{"compound": "Ca4In3Ge", "space_group": "Pmm2", "method": "r2SCAN", "E_hull [meV per atom]": 48, "crystal binding energy relative to isolated atoms [eV per atom]": 3.02, "DOS at the Fermi level [per eV per atom]": 0.48, "unenhanced Sommerfeld coefficient γ [mJ/(mol K²)]": 9.04, "crystal density [g/cm^3]": 4.09}
{"compound": "Co2MnGe", "space_group": "P4/mmm", "method": "r2SCAN", "E_hull [meV per atom]": 72, "crystal binding energy relative to isolated atoms [eV per atom]": 4.34, "DOS at the Fermi level [per eV per atom]": 0.32, "unenhanced Sommerfeld coefficient γ [mJ/(mol K²)]": 3.04, "crystal density [g/cm^3]": 8.79}
{"compound": "Ni3Pt4", "space_group": "I4/mmm", "system": "double counting: fixed, bands: r2scan, kelvin: 600", "method": "r²SCAN+DMFT at 600 K with a fixed double counting", "electronic heat capacity coefficient by DMFT [mJ/(mol K²)]": 42.7}
{"compound": "FeGaAl", "space_group": "I4mm", "method": "r2SCAN", "E_hull [meV per atom]": 68, "crystal binding energy relative to isolated atoms [eV per atom]": 3.82, "DOS at the Fermi level [per eV per atom]": 0.03, "unenhanced Sommerfeld coefficient γ [mJ/(mol K²)]": 0.24, "crystal density [g/cm^3]": 6.53}
{"compound": "Hf5ZrIn6", "space_group": "Immm", "method": "r2SCAN", "E_hull [meV per atom]": 0.0, "crystal binding energy relative to isolated atoms [eV per atom]": 4.61, "DOS at the Fermi level [per eV per atom]": 0.58, "unenhanced Sommerfeld coefficient γ [mJ/(mol K²)]": 16.6, "crystal density [g/cm^3]": 10.8, "formation energy E_f calculated with spin–orbit coupling (SOC) [eV per atom]": -0.290}
{"compound": "platinum(II) sulfide (PtS)", "space_group": "P42/mmc", "method": "PET-OMAD-S (machine-learned potential)", "wavenumber of the lowest-lying optical phonon at the Brillouin zone centre (negative if imaginary) [cm^-1]": 105.7, "α_V/3 (300 K) [ppm/°C]": 7.191, "CTE perpendicular to c at 300 K [ppm/°C]": 6.110, "c-axis coefficient of thermal expansion (CTE) at 300 K [ppm/°C]": 9.352, "Grüneisen coefficient at a temperature of 300 K": 1.338, "constant-pressure heat capacity (Cp) at 300 K [J/(mol K)]": 44.00, "experiment": "heat capacity 43.4 J/(mol K) (298.15 K)"}
{"compound": "AgIn:Ni (4 Ni_Ag per 10 Ag sites)", "method": "r2SCAN", "remark": "it fails the test of stability", "volume change on formation from the elements [%]": -6.32, "enthalpy of formation from the elements [eV/atom]": -0.0405, "ΔE vs. competing phases [eV/atom]": 0.099}
{"compound": "Y2NiZn", "space_group": "P4/mmm", "method": "PBEsol+DMFT", "Sommerfeld parameter γ [mJ/(mol K²)]": 5.960}
{"compound": "Mo4P3", "space_group": "Pnma", "method": "r2SCAN", "E_hull [meV per atom]": 23, "crystal binding energy relative to isolated atoms [eV per atom]": 5.25, "DOS at the Fermi level [per eV per atom]": 0.51, "unenhanced Sommerfeld coefficient γ [mJ/(mol K²)]": 8.40, "crystal density [g/cm^3]": 7.88}
{"compound": "NbBe12", "space_group": "I4/mmm", "method": "r2SCAN", "E_hull [meV per atom]": 0.0, "crystal binding energy relative to isolated atoms [eV per atom]": 4.16, "DOS at the Fermi level [per eV per atom]": 0.19, "unenhanced Sommerfeld coefficient γ [mJ/(mol K²)]": 5.7, "crystal density [g/cm^3]": 2.97, "experiment": "density 2.92 g/cm³ (X-ray)"}
{"compound": "α-magnesium sulfate (MgSO4)", "system": "at 5 GPa", "method": "PET-OMAD-S (machine-learned potential)", "wavenumber of the lowest-lying optical phonon at the Brillouin zone centre (negative if imaginary) [cm^-1]": 152.9, "α_V/3 (300 K) [ppm/°C]": 9.651, "Grüneisen coefficient at a temperature of 300 K": 1.049, "constant-pressure heat capacity (Cp) at 300 K [J/(mol K)]": 95.04, "entropy at 298.15 K [J/(mol K)]": 83.70, "experiment": "MgSO4 (Cmcm) at ambient pressure: linear thermal expansion coefficient 12.5 10⁻⁶/K (300 K, neutron powder diffraction); MgSO4 (orthorhombic) at ambient pressure: standard entropy 91.6 J/(mol K) (298 K); MgSO4 (phase not stated) at ambient pressure: heat capacity 23.01 cal/(mol K) (298.15 K)"}
{"compound": "Ca3WN3", "space_group": "P63/m", "method": "r2SCAN", "E_hull [meV per atom]": 73, "crystal binding energy relative to isolated atoms [eV per atom]": 5.12, "DOS at the Fermi level [per eV per atom]": 0.27, "unenhanced Sommerfeld coefficient γ [mJ/(mol K²)]": 4.48, "crystal density [g/cm^3]": 4.57, "formation energy E_f calculated with spin–orbit coupling (SOC) [eV per atom]": -1.028}
{"compound": "non-crystalline As8S5Se87", "method": "r²SCAN+rVV10", "remark": "a learned potential made the glass", "vibrational entropy (300 K) [k_B per atom]": 5.32, "zero-point energy per atom [meV per atom]": 25.2}
{"compound": "Ti3SnC", "space_group": "Cmcm", "method": "r2SCAN", "E_hull [meV per atom]": 0.0, "crystal binding energy relative to isolated atoms [eV per atom]": 5.69, "DOS at the Fermi level [per eV per atom]": 0.54, "unenhanced Sommerfeld coefficient γ [mJ/(mol K²)]": 6.35, "crystal density [g/cm^3]": 5.91, "formation energy E_f calculated with spin–orbit coupling (SOC) [eV per atom]": -0.709}
{"compound": "ReNi5Al", "space_group": "P4/mmm", "system": "on the lattice of MnNi5Al", "method": "PBEsol+DMFT", "Sommerfeld parameter γ [mJ/(mol K²)]": 23.051}
{"compound": "Fe4O5", "space_group": "Cmcm", "method": "harmonic phonons (r²SCAN+U, with PBEsol+U's Born charges)", "ratio of upper to lower edge of the lowest phonon band gap (r2SCAN+U, 1 if no gap)": 1, "r2SCAN+U ZPE [meV per atom]": 59.7, "vibrational entropy at 298 K (r2SCAN+U) [J/(mol K)]": 179.1, "harmonic lattice specific heat at T = 298 K at the r²SCAN+U level [J/(mol K)]": 180.9}